According to r2SCAN+rVV10 with HSE06 band edges, a bismuth antisite on the fluorine site (Bi_F) in Bi3Ca5F (#140) (remark: further charges may be stable) has a zero phonon line (electron capture at charge 0) of 0.23 eV, a relaxation energy (electron capture at charge 0) of 0.30 eV, a mean phonon energy (electron capture at charge 0) of 13 meV, a lower bound on the Huang Rhys factor (electron capture at charge 0) of 23.5 and a classical barrier to nonradiative capture (electron capture at charge 0) of 0.00 eV.
According to HSE, InSBr (#59) has a calculated band gap of 2.8 eV.
Experiment gives Co0.5Zn0.5Fe2O4 (alloy, Fd-3m) a saturation moment per atom of 0.8286 μB (nanostructure, 4 K, VSM to 10 T). At the r2SCAN+U level, Fe4CoZnO8 (#216) shows a magnetic moment of 1.2 μB/atom.
At the r2SCAN+rVV10 level, Tl2PtAs4Se8 (P-1) shows a magnetic moment of 0.0 μB/atom.
At the HSE level, BaLi2Te2 (#139) shows a calculated least direct gap of 2.08 eV.
In experiments on the (101) surface of TiO2 (I41/amd), the surface ionisation energy is 8.07 eV ((101) face, photoelectron spectroscopy). According to r²SCAN, the (101) facet of anatase TiO2 has a surface ionization energy of 7.7 eV.
According to LDA, HfZrMo2 (Fm-3m) (on the lattice of HfTaMo2) has a mean Fermi velocity of 4.846 10⁵ m/s.
At the r²SCAN level, Sn2Nb2O7 (C2/m) shows a static dielectric constant of 47.